Computed values

Task: estimate the r²SCAN with HSE06 band edges result for $\mathrm{F_{O}}$ in Ruddlesden–Popper Sr$_3$Ti$_2$O$_7$ (site 4e, (x, y, z) = (0, 0, 0.31), μ limit with the lowest defect E$_{form}$).
Answer: formation energy with Fermi level at valence band top (charge +1) -3.53 eV and formation energy with Fermi level at valence band top (charge 0) -0.09 eV

Q: What does r2SCAN give for GdCo$_9$Si$_2$ (I4$_1$/amd, No. 141)?
A: The net magnetic moment is 0.46 μB per atom.
Measurements on GdCo9Si2 (I41/amd) find a saturation moment per atom of 0.15 μB.

Q: What does r2SCAN give for the $\mathrm{N_{i}}$–$\mathrm{N_{i}}$ pair in w-AlN?
A: The transition level above valence band (+2/+1) is 1.57 eV, the transition level above valence band (+1/0) is 1.88 eV, the transition level above valence band (0/-1) is 2.86 eV and the transition level above valence band (-1/-2) is 2.82 eV.

Task: estimate the r²SCAN with HSE06 band edges result for Mg on Sc's site in BaSc2Si3O10 (P21/m).
Answer: transition level below conduction band (+1/0) 6.48 eV, transition level above valence band (0/-1) 1.23 eV and transition level below conduction band (0/-1) 5.61 eV

Task: estimate the r2SCAN result for HgCdO2 (C2/m).
Answer: electrons per atom (filled shells, Hg 5d) 9.6, band centre from the valence band top (filled shells, Hg 5d) -6.65 eV, electrons per atom (filled shells, Cd 4d) 9.9, band centre from the valence band top (filled shells, Cd 4d) -6.34 eV, electrons per atom (filled shells, O 2p) 5.2 and band centre from the valence band top (filled shells, O 2p) -2.46 eV

Q: What does r²SCAN-L give for Zr2Cu2GeSiSb2 (P-4m2)?
A: The volume is 18.7 Å³ per atom.

Task: estimate the r2SCAN result for Pd$_6$PtGe (Cmmm, No. 65).
Answer: permittivity at 633 nm (ε1) -8.6 and permittivity at 633 nm (ε2) 21

Q: What does r2SCAN give for ZrTiSe (P4/nmm, No. 129)?
A: The permittivity at 633 nm (ε1) is 7.8 and the permittivity at 633 nm (ε2) is 19.

Task: estimate the r²SCAN with HSE06 band edges result for $\mathrm{F_{O}}$ in scheelite-type ZrGeO$_4$.
Answer: zero phonon line (hole capture at charge -1) 4.47 eV, relaxation energy (hole capture at charge -1) 1.26 eV, mean phonon energy (hole capture at charge -1) 70 meV, lower bound on the Huang Rhys factor (hole capture at charge -1) 18.0, classical barrier to nonradiative capture (hole capture at charge -1) 2.05 eV and emission peak if radiative (hole capture at charge -1) 3.21 eV

Q: What does r²SCAN+rVV10 give for Ga$_8$O$_{11}$F$_2$ (C2/m, No. 12)?
A: The volume is 10.6 Å³ per atom.

Q: What does r2SCAN give for CaCo3Rh3As4 (P-6m2)?
A: The formation energy is -0.51 eV per atom.

Q: What does perturbation theory (r²SCAN) give for Li$_2$SnSeS$_2$ (Cmc2$_1$, No. 36)?
A: The electronic permittivity, as AMSET was given it is 4.7.

Q: What does PBEsol give for Pb2O3 (P21/c)?
A: The volume is 15.4 Å³ per atom.
Experiment gives Pb2O3 (P21/c) a volume of 15.28 Å³/atom (diffraction).

Q: What does r2SCAN give for Cs2B2S3O13 (P21/c)?
A: The electrons per atom (filled shells, O 2p) is 4.9 and the band centre from the valence band top (filled shells, O 2p) is -2.81 eV.

Task: estimate the HSEsol result for zircon-type ScPO$_4$ (I4$_1$/amd, No. 141).
Answer: calculated band gap 6.80 eV
In experiments on ScPO4 (I41/amd), the optical gap is 7.5 eV (powder, exciton peak in VUV luminescence excitation spectrum).

Q: What does r²SCAN+rVV10 give for the 1L-MoSSe (S side down)/Pd(110) interface?
A: The unrelaxed work of separation is 1.68 J/m², the spacing is 2.13 Å and the work function of the contact is 4.81 eV.

Q: What does r2SCAN give for Ca$_2$AlBiO$_6$ (I4/m, No. 87) (remark: doubtful)?
A: The hole mass (harmonic mean over directions) is 1.758 m_e.

Task: estimate the r2SCAN result for Ca$_2$Pt$_3$Ge$_2$ (C2/m, No. 12) (remark: metallic, and in good metals electrons carry most of the heat).
Answer: bulk over shear modulus 2.38, longitudinal sound speed 3.78 km/s, transverse sound speed 1.96 km/s, mean sound speed 2.19 km/s, Debye temperature 244 K and minimum lattice thermal conductivity 0.60 W/(m K)

Task: estimate the r²SCAN+rVV10 result for NpSeBr (Pmmn).
Answer: sizes of spin moments (with spin-orbit coupling, Np) 3.60 μB

Task: estimate the r2SCAN result for NaLiNb$_2$S$_4$ (P-3m1, No. 164).
Answer: lowest optical phonon at the zone centre (negative if imaginary) 57.44 cm⁻¹

Task: estimate the r²SCAN+rVV10 result for a (001) slab of KPb$_2$Br$_5$ (I4/mcm, No. 140) (half a plane of K termination above 2 Br, from the bulk band edges).
Answer: surface ionization energy 5.79 eV

Q: What does r²SCAN+rVV10 give for NH4VO2(SO4)·3H2O (P21)?
A: The nearest neighbours (H–O) is 0.97 Å, the nearest neighbours (N–H) is 1.02 Å, the nearest neighbours (S–O) is 1.45 Å and the nearest neighbours (V–O) is 1.60 Å.

Task: estimate the r²SCAN+D3(BJ) result for $\mathrm{Si_{P}}$ (next to 2 Al and 2 B) in GaAl$_3$B$_2$P$_6$ (C2, No. 5) (sublattice concentration 1/18).
Answer: substitution energy 1.85 eV

Task: estimate the HSE06 result for CaFe$_3$N$_3$ (P2$_1$/m, No. 11).
Answer: calculated least direct gap 1.19 eV